Calculated properties

VBe15S16 (R3m, no. 160) was studied in r2SCAN meta-GGA, where its cell volume per atom equals 14.9 Å^3/atom.
Within r2SCAN0, α-PdTi is found to have a cell volume per atom of 15.5 Å^3/atom. When PdTi (Pm-3m) is measured, the volume is 16.08 Å³/atom (diffraction).
TaFeIr2 (I-4m2) was studied in HSE06 hybrid DFT (remark: not the ground state), where its cell volume per atom equals 14.7 Å^3/atom.
Zr5SSe9 (P3m1) (-2% biaxial strain in the (0001) plane) was studied in PET-OMat-S+D3(BJ) (machine-learned potential), where its cell volume per atom equals 23.4 Å^3/atom.
Within r2SCAN meta-GGA, ReNb8 (I4/mmm, no. 139) is found to have a cell volume per atom of 17.6 Å^3/atom.
Within LAK, In2NP (P3m1, no. 156) (-1.5% biaxial strain in the (0001) plane) is found to have a cell volume per atom of 20.7 Å^3/atom.
Within r2SCAN meta-GGA, Bi6O8S (R-3, no. 148) is found to have a cell volume per atom of 18.7 Å^3/atom.
Within r2SCAN meta-GGA, CuPtO2 (Pmmm) is found to have a cell volume per atom of 11.9 Å^3/atom.
Within HSE06 hybrid DFT, NiCaBaSbO6 (F-43m, no. 216) is found to have a cell volume per atom of 12.1 Å^3/atom.
C3BrN (P21/m, no. 11) (at 4 GPa) was studied in r2SCAN+D3(BJ), where its cell volume per atom equals 15.0 Å^3/atom.
Within r2SCAN meta-GGA, GaY2P (Cmcm, no. 63) is found to have a cell volume per atom of 23.6 Å^3/atom.
ScBaSe2F (P4/mmm, no. 123) was studied in r2SCAN meta-GGA, where its cell volume per atom equals 23.9 Å^3/atom.
Within r2SCAN+U, NiCuF5 (Immm, no. 71) is found to have a cell volume per atom of 12.0 Å^3/atom.
Within PET-OMat-S (machine-learned potential), Mg6STe5 (C2/m, no. 12) is found to have a cell volume per atom of 25.2 Å^3/atom.
BaCaP2As2 (P-1) was studied in BEEF-vdW, where its cell volume per atom equals 25.8 Å^3/atom.
Cu2CdSnSTe3 (Cm) was studied in PET-OMat-S (machine-learned potential), where its cell volume per atom equals 28.4 Å^3/atom.
C8H12N4 (P-1, no. 2) was studied in rVV10, where its cell volume per atom equals 9.2 Å^3/atom. Measurements on C8H12N4 (P-1) find a volume of 9.86 Å³/atom (183 K, diffraction).
Within r2SCAN+D3(BJ), BiAgCs2Br6 (Fm-3m, no. 225) (at 1.5 GPa) is found to have a cell volume per atom of 34.0 Å^3/atom.
Within r2SCAN meta-GGA, CaC (Cmcm, no. 63) is found to have a cell volume per atom of 22.5 Å^3/atom.
rhombohedral BN (+1% uniaxial strain along [11-20]) was studied in r2SCAN+rVV10, where its cell volume per atom equals 8.8 Å^3/atom. In experiments on unstrained BN (F-43m), the volume is 5.91 Å³/atom (diffraction).
ordered AlAs0.4P0.6 (R3m, no. 160) was studied in SCAN+rVV10, where its cell volume per atom equals 21.3 Å^3/atom.
Fe4TmSi2 (P42/mnm, no. 136) (no spin) was studied in r2SCAN meta-GGA, where its cell volume per atom equals 12.7 Å^3/atom.
Within r2SCAN meta-GGA, NiNb2N4 (P-1) is found to have a cell volume per atom of 11.8 Å^3/atom.
CdNi4Pr (F-43m, no. 216) was studied in r2SCAN meta-GGA, where its cell volume per atom equals 14.9 Å^3/atom.